{"compound": "Zr4AuInN2", "space_group": "P-6m2", "method": "r2SCAN", "per-atom electron population of the occupied Zr(4d) states": 2.8, "occupied Zr 4d band center relative to the Fermi level [eV]": -2.70, "per-atom electron population of the occupied Au(5d) states": 9.5, "occupied Au 5d band center relative to the Fermi level [eV]": -4.60, "per-atom electron population of the occupied In(5s) states": 1.2, "occupied In 5s band center relative to the Fermi level [eV]": -5.54}
{"compound": "orthorhombic barium orthosilicate", "space_group": "Fddd", "method": "HSE06+BSE", "E_B of the lowest-lying direct exciton [eV]": 0.762, "refractive index at λ = 589 nm from the Bethe–Salpeter equation": 1.826, "experimental value": "Ba2SiO4 (Pnma): refractive index = 1.83 (at 589 nm, greatest principal value, immersion)"}
{"compound": "Mg2IrGa3", "space_group": "P63/mmc", "method": "r2SCAN", "bulk modulus B_0 [GPa]": 109}
{"compound": "tetragonal Hf2TiP2", "space_group": "P4/mbm", "method": "r2SCAN", "density of states at the Fermi level [per eV per atom]": 0.32}
{"compound": "MnP-type ruthenium monophosphide", "system": "no spin", "method": "r2SCAN", "ρ_calc [g/cm3]": 8.16, "cohesive energy (E_coh) [eV per atom]": 5.46, "D(E_F) [per eV per atom]": 0.618, "experimental value": "RuP (Pnma): density = 8.194 g/cm³ (x-ray)"}
{"compound": "InGaAl2Sb4", "space_group": "R3m", "method": "SevenNet-l3i5 (machine-learned potential)", "average volume per atom [A^3/atom]": 32}
{"compound": "TaIr3Pd2", "space_group": "P-3m1", "system": "(0001) surface", "method": "r2SCAN", "E_vac − E_F [eV]": 4.9}
{"compound": "cubic rubidium calcium fluoride", "space_group": "Pm-3m", "method": "r²SCAN0", "average volume per atom [A^3/atom]": 17, "experimental value": "volume = 17.56 Å³/atom (diffraction)"}